## Tl2HgZrCl6 (space group R3)
r2SCAN+rVV10 results
volume: 33 Å³ per atom

## Y4PdZn (space group P4/mmm)
DFT (PBEsol) results
volume: 25 Å³ per atom

## monoclinic Mg2HgSe3 (space group Cc, no. 9)
r2SCAN+rVV10 results
volume: 27 Å³ per atom

## tetragonal Ti5Pd4P4 (space group I4/m, no. 87)
r2SCAN meta-GGA results
volume: 14 Å³ per atom

## monoclinic ordered CdS0.75Se0.25 (space group Cm, no. 8)
OFR2 results
volume: 26 Å³ per atom

## orthorhombic CrFe2NiB4 (space group Pmma, no. 51)
r2SCAN meta-GGA results
volume: 8 Å³ per atom

## monoclinic ordered Rb0.5Li0.5HBrCl (space group C2, no. 5), uniaxially strained by +2.4% along [010]
r2SCAN meta-GGA results
volume: 26 Å³ per atom

## rhombohedral In6AlAs6P (space group R3m, no. 160), biaxially strained by -1% in the (0001) plane
PET-MAD-S 1.6 (machine-learned potential) results
volume: 27 Å³ per atom

## LuMnF6 (space group I4/mmm)
r2SCAN+U results
volume: 17 Å³ per atom

## monoclinic CmSCl (space group P2_1/c, no. 14)
r2SCAN+rVV10 results
volume: 26 Å³ per atom

## orthorhombic Ba2TaO5 (space group Pnma, no. 62)
r2SCAN meta-GGA results
volume: 16 Å³ per atom

## In3NPAs (space group Cm)
r2SCAN meta-GGA results
volume: 23 Å³ per atom

## monoclinic Cu4BeZnGe2Se6Te2 (space group Pm, no. 6), biaxially strained by +1.6% in the (001) plane
BEEF-vdW results
volume: 24 Å³ per atom

## rhombohedral BaMg2Zn (space group R3m, no. 160)
r2SCAN meta-GGA results
volume: 31 Å³ per atom

## monoclinic Al3B2 (space group C2/m, no. 12)
r2SCAN meta-GGA results
volume: 13 Å³ per atom

## tetragonal PbBeSTe (space group I-4m2, no. 119)
DFT (PBEsol) results
volume: 24 Å³ per atom

## Ag2HgSiSeTe3 (space group Cm)
HSEsol+SOC results
volume: 29 Å³ per atom

## monoclinic VWGe4 (space group C2/m, no. 12), biaxially strained by -2.4% in the (100) plane
r2SCAN meta-GGA results
volume: 14 Å³ per atom

## tetragonal CaPt2Au4 (space group I4/mmm, no. 139)
r2SCAN meta-GGA results
volume: 19 Å³ per atom

## tetragonal ordered Ge0.5Si0.5O2 (space group I-4, no. 82)
r2SCAN meta-GGA results
volume: 15 Å³ per atom

## rhombohedral Zr2B (space group R3m, no. 160)
DFT (PBEsol) results
volume: 17 Å³ per atom

## γ-indium(III) selenide
r2SCAN+rVV10 results
volume: 29 Å³ per atom
experiment: volume 28.22 Å³/atom (diffraction)

## triclinic NbPTe3Se (space group P-1, no. 2)
r2SCAN+rVV10 results
volume: 27 Å³ per atom

## Zn3RuO4 (space group I4/mmm)
r2SCAN meta-GGA results
volume: 10 Å³ per atom

## orthorhombic Ti2VO6 (space group Pnnm, no. 58)
r2SCAN+U results
volume: 11 Å³ per atom

## BaSrZnGe (space group Amm2)
HSE06 hybrid DFT results
volume: 33 Å³ per atom

## tetragonal Y5IrAu4 (space group P4/mmm, no. 123)
r2SCAN meta-GGA results
volume: 22 Å³ per atom

## cubic Ba2NaIn (space group Fm-3m, no. 225)
r2SCAN+D4 results
volume: 42 Å³ per atom

## Cs2MgSnSe4 (space group I-42m)
r2SCAN-L results
volume: 33 Å³ per atom

## hexagonal ZrTa2AlC2 (space group P6_3/mmc, no. 194)
r2SCAN meta-GGA results
volume: 14 Å³ per atom

## hexagonal W3Co2Al3 (space group P-62m, no. 189)
PET-OMat-S (machine-learned potential) results
volume: 15 Å³ per atom

## monoclinic strontium peroxide (SrO2) (space group C2/c, no. 15)
DFT-LDA results
volume: 14 Å³ per atom
experiment: SrO2 (I4/mmm): volume 13.76 Å³/atom (diffraction)